DFT results

Task: estimate the r2SCAN result for Ru₄CaGe₆ (I4̄2m).
Answer: ΔE_hull 91 meV/atom, atomization energy per atom 4.92 eV/atom, total density of states (TDOS) at EF 0.29 per eV per atom, Sommerfeld parameter γ from the bare DOS at EF 7.6 mJ/(mol K²) and crystal density 7.60 g/cm³

Q: What does r2SCAN give for Ni₃Ho₂Si₅ (Ibam)?
A: The ΔE_hull is 0.0 meV/atom, the total density of states (TDOS) at EF is 0.24 per eV per atom, the Sommerfeld parameter γ from the bare DOS at EF is 5.7 mJ/(mol K²) and the crystal density is 7.31 g/cm³.

Task: estimate the r2SCAN result for GaZr₄AsN₂ (P6̄m2).
Answer: ΔE_hull 112 meV/atom, atomization energy per atom 6.13 eV/atom, total density of states (TDOS) at EF 0.36 per eV per atom, Sommerfeld parameter γ from the bare DOS at EF 6.72 mJ/(mol K²) and crystal density 6.97 g/cm³

Task: estimate the r2SCAN result for ReZnRa₂O₆ (Fm3̄m).
Answer: ΔE_hull 23 meV/atom, atomization energy per atom 5.20 eV/atom, total density of states (TDOS) at EF 0.39 per eV per atom, Sommerfeld parameter γ from the bare DOS at EF 9.2 mJ/(mol K²), crystal density 9.56 g/cm³ and E_form (SOC) -2.298 eV/atom

Task: estimate the PBEsol+DMFT result for TiNbMoGa (P4mm).
Answer: Sommerfeld coefficient 4.628 mJ/(mol K²)

Task: estimate the r2SCAN result for GaPd₉Sb₂ (P4/mmm).
Answer: ΔE_hull 36 meV/atom, atomization energy per atom 4.15 eV/atom, total density of states (TDOS) at EF 0.35 per eV per atom, Sommerfeld parameter γ from the bare DOS at EF 9.8 mJ/(mol K²), crystal density 11.21 g/cm³ and E_form (SOC) -0.412 eV/atom

Q: What does r2SCAN give for Ag₄PdSc₅ (P4/mmm)?
A: The ΔE_hull is 2 meV/atom, the atomization energy per atom is 3.96 eV/atom, the total density of states (TDOS) at EF is 0.66 per eV per atom, the Sommerfeld parameter γ from the bare DOS at EF is 15.6 mJ/(mol K²) and the crystal density is 6.50 g/cm³.

Task: estimate the PBEsol+DMFT result for PdCo₃ (P6̄m2).
Answer: Sommerfeld coefficient 85.52 mJ/(mol K²)

Task: estimate the PBEsol+DMFT result for SnCo₂Si₂ (P3̄m1).
Answer: Sommerfeld coefficient 5.755 mJ/(mol K²)

Q: What does r2SCAN give for Sc2MgIn9 (P4/mmm)?
A: The ΔE_hull is 30 meV/atom, the atomization energy per atom is 2.88 eV/atom, the total density of states (TDOS) at EF is 0.45 per eV per atom, the Sommerfeld parameter γ from the bare DOS at EF is 12.8 mJ/(mol K²) and the crystal density is 6.87 g/cm³.

Q: What does PBEsol+DMFT give for ZrCo2Si2 (I4/mmm)?
A: The Sommerfeld coefficient is 6.890 mJ/(mol K²).

Task: estimate the PBEsol+DMFT result for ordered Hf₀.₅Ti₀.₅Al (P4/mmm).
Answer: Sommerfeld coefficient 4.624 mJ/(mol K²)

Task: estimate the r2SCAN result for Sn₄Al₂Ba₃ (C2/m).
Answer: ΔE_hull 0.0 meV/atom, atomization energy per atom 3.55 eV/atom, total density of states (TDOS) at EF 0.06 per eV per atom, Sommerfeld parameter γ from the bare DOS at EF 1.35 mJ/(mol K²), crystal density 5.34 g/cm³ and E_form (SOC) -0.623 eV/atom

Q: What does r2SCAN+rVV10 give for Bi₈Pt₅I₃ (C2/m)?
A: The ΔE_hull is 28 meV/atom, the atomization energy per atom is 3.76 eV/atom, the total density of states (TDOS) at EF is 0.24 per eV per atom, the Sommerfeld parameter γ from the bare DOS at EF is 9.1 mJ/(mol K²), the crystal density is 11.02 g/cm³ and the E_form (SOC) is -0.220 eV/atom.

Q: What does r2SCAN give for Al₂Ag₄Mg (I4/mmm)?
A: The ΔE_hull is 95 meV/atom, the atomization energy per atom is 2.93 eV/atom, the total density of states (TDOS) at EF is 0.24 per eV per atom, the Sommerfeld parameter γ from the bare DOS at EF is 3.92 mJ/(mol K²) and the crystal density is 6.72 g/cm³.

Task: estimate the r2SCAN result for Ti₄C₂BiSb (P6̄m2).
Answer: ΔE_hull 47 meV/atom, atomization energy per atom 5.54 eV/atom, total density of states (TDOS) at EF 0.70 per eV per atom, Sommerfeld parameter γ from the bare DOS at EF 13.12 mJ/(mol K²), crystal density 7.36 g/cm³ and E_form (SOC) -0.681 eV/atom

Task: estimate the r2SCAN+rVV10 result for Si₀.₆₅La₀.₁₈Ti₀.₁₁Zr₀.₀₆O₁.₉₁ glass (remark: a learned potential made the glass).
Answer: phonon entropy at 300 K 2.02 k_B per atom and energy of zero-point motion 90.6 meV/atom

Q: What does PBEsol+DMFT give for Rh₈V (I4/mmm)?
A: The Sommerfeld coefficient is 24.687 mJ/(mol K²).

Q: What does r2SCAN give for Sn₂NiSr (Pnma)?
A: The ΔE_hull is 33 meV/atom, the atomization energy per atom is 3.73 eV/atom, the total density of states (TDOS) at EF is 0.41 per eV per atom, the Sommerfeld parameter γ from the bare DOS at EF is 3.84 mJ/(mol K²), the crystal density is 6.40 g/cm³ and the E_form (SOC) is -0.486 eV/atom.

Task: estimate the r2SCAN result for NiCoSc₂C (P4/mmm).
Answer: ΔE_hull 130 meV/atom, atomization energy per atom 5.36 eV/atom, total density of states (TDOS) at EF 0.53 per eV per atom, Sommerfeld parameter γ from the bare DOS at EF 6.20 mJ/(mol K²) and crystal density 5.06 g/cm³

Q: What does r2SCAN give for Zr₂S (Pnnm)?
A: The CV at 50 K is 13.5 J/(mol K), the CV at 100 K is 39.9 J/(mol K), the CV at 200 K is 62.1 J/(mol K), the CV at 298 K is 68.7 J/(mol K), the CV at 600 K is 73.2 J/(mol K) and the CV at 1000 K is 74.1 J/(mol K).

Task: estimate the PBEsol+DMFT result for CoCrV₂ (P4/mmm).
Answer: Sommerfeld coefficient 15.428 mJ/(mol K²)

Q: What does PBEsol+DMFT give for Pt₃Co₃ReMn₂V₃ (P1̄) (under biaxial strain of -1.5% in the (100) plane)?
A: The Sommerfeld coefficient is 88.96 mJ/(mol K²).

Q: What does r2SCAN give for Nb₂ZrSb (Cmcm)?
A: The ΔE_hull is 24 meV/atom, the atomization energy per atom is 5.72 eV/atom, the total density of states (TDOS) at EF is 0.55 per eV per atom, the Sommerfeld parameter γ from the bare DOS at EF is 5.20 mJ/(mol K²), the crystal density is 8.13 g/cm³ and the E_form (SOC) is -0.447 eV/atom.

Q: What does r2SCAN give for Al₄Zr₂C₅ (R3̄m)?
A: The 300 K volume is 12.15 Å³/atom, the theoretical density at a temperature of 300 K is 4.35 g/cm³, the bulk modulus K0 in the static approximation is 193 GPa, the modulus of hydrostatic compression at a temperature of 0 K is 188 GPa, the modulus of hydrostatic compression at a temperature of 300 K is 187 GPa and the Cp at 300 K is 196 J/(mol K).
Experimentally, Al4Zr2C5 (R3m) has a volume of 11.86 Å³/atom (diffraction).

Q: What does r2SCAN give for Ag₅ScLa₆ (Cmmm)?
A: The ΔE_hull is 50 meV/atom, the atomization energy per atom is 3.67 eV/atom, the total density of states (TDOS) at EF is 0.76 per eV per atom, the Sommerfeld parameter γ from the bare DOS at EF is 21.6 mJ/(mol K²) and the crystal density is 6.95 g/cm³.

Q: What does r2SCAN give for InZnTi₄C₂ (P6̄m2)?
A: The ΔE_hull is 39 meV/atom, the atomization energy per atom is 5.43 eV/atom, the total density of states (TDOS) at EF is 0.48 per eV per atom, the Sommerfeld parameter γ from the bare DOS at EF is 9.04 mJ/(mol K²) and the crystal density is 5.72 g/cm³.

Task: estimate the r2SCAN result for BaSrCu2As4 (Amm2).
Answer: ΔE_hull 34 meV/atom, atomization energy per atom 3.61 eV/atom, total density of states (TDOS) at EF 0.27 per eV per atom, Sommerfeld parameter γ from the bare DOS at EF 5.12 mJ/(mol K²) and crystal density 6.14 g/cm³

Task: estimate the r2SCAN result for Pt₃Pd₄Mn₂ (C2/m).
Answer: ΔE_hull 34 meV/atom, atomization energy per atom 4.80 eV/atom, total density of states (TDOS) at EF 0.90 per eV per atom, Sommerfeld parameter γ from the bare DOS at EF 19.08 mJ/(mol K²), crystal density 13.82 g/cm³ and E_form (SOC) -0.357 eV/atom

Task: estimate the r2SCAN+rVV10 result for Bi₂SnCa (P4/mmm).
Answer: ΔE_hull 122 meV/atom, atomization energy per atom 3.05 eV/atom, total density of states (TDOS) at EF 0.42 per eV per atom, Sommerfeld parameter γ from the bare DOS at EF 3.96 mJ/(mol K²), crystal density 8.03 g/cm³ and E_form (SOC) -0.363 eV/atom

Task: estimate the r2SCAN result for Cu₄Mg₂Ca (I4/mmm).
Answer: ΔE_hull 71 meV/atom, atomization energy per atom 3.07 eV/atom, total density of states (TDOS) at EF 0.35 per eV per atom, Sommerfeld parameter γ from the bare DOS at EF 5.74 mJ/(mol K²) and crystal density 4.84 g/cm³

Task: estimate the r2SCAN result for In₂RhLa₅ (Pbam).
Answer: ΔE_hull 9 meV/atom, atomization energy per atom 4.32 eV/atom, total density of states (TDOS) at EF 0.94 per eV per atom, Sommerfeld parameter γ from the bare DOS at EF 17.68 mJ/(mol K²) and crystal density 6.61 g/cm³